- YCdSn (P63/mmc): r2SCAN theoretical density 6.90 g cm⁻³, cohesion energy 3.39 eV per atom, density of states at the Fermi energy 0.17 per eV per atom
- K-Au-In compound KAu4In4 (I4/m, no. 87): r2SCAN theoretical density 9.07 g cm⁻³, cohesion energy 2.99 eV per atom, density of states at the Fermi energy 0.21 per eV per atom
- auricupride (Cu3Au): PBEsol theoretical density 12.62 g cm⁻³, average nearest-neighbor distance ⟨d_NN⟩ 2.622 Å, a-axis length 3.708 Å, average distance from the Au site to its 12 nearest neighbors 2.622 Å [experiment: a = 3.75 Å (L1_2)]
- CeSn4As5 (R-3m): r2SCAN theoretical density 6.61 g cm⁻³, formation energy with respect to competing phases 55 meV atom⁻¹, cohesion energy 3.49 eV per atom, density of states at the Fermi energy 0.41 per eV per atom
- Li-Sn compound Li3Sn4 (Im-3m, no. 229): r2SCAN theoretical density 5.49 g cm⁻³, cohesion energy 2.75 eV per atom, density of states at the Fermi energy 0.347 per eV per atom
- B4SbP3 (P-43m, no. 215): PBEsol theoretical density 4.125 g cm⁻³, average nearest-neighbor distance ⟨d_NN⟩ 2.016 Å, a-axis length 4.700 Å, average distance between P and its 4 nearest neighbours 1.994 Å, average distance between Sb and its 4 nearest neighbours 2.170 Å
- sodium silver iodide NaAgI2 (R-3m, no. 166): r2SCAN theoretical density 5.12 g cm⁻³, formation energy with respect to competing phases 36 meV atom⁻¹, cohesion energy 2.48 eV per atom
- Heusler GaZrNi2: r2SCAN theoretical density 8.30 g cm⁻³, formation energy with respect to competing phases 66 meV atom⁻¹, cohesion energy 5.00 eV per atom, density of states at the Fermi energy 0.80 per eV per atom
- Cu3TaSe4 (P-43m): PBEsol theoretical density 6.492 g cm⁻³, average nearest-neighbor distance ⟨d_NN⟩ 2.434 Å, a-axis length 5.602 Å, average distance from the Ta site to its 4 nearest neighbors 2.445 Å [experiment: a = 5.664 Å (powder)]
- sodium strontium bismuth fluoride NaSrBiF6 (P3, no. 143): LDA theoretical density 6.19 g cm⁻³
- molybdenum rhenium boride MoReB2 (Amm2, no. 38): r2SCAN theoretical density 12.46 g cm⁻³, formation energy with respect to competing phases 130 meV atom⁻¹, cohesion energy 6.70 eV per atom, density of states at the Fermi energy 0.42 per eV per atom
- SeBr (R-3, no. 148): r2SCAN+D4 theoretical density 3.48 g cm⁻³, formation energy with respect to competing phases 117 meV atom⁻¹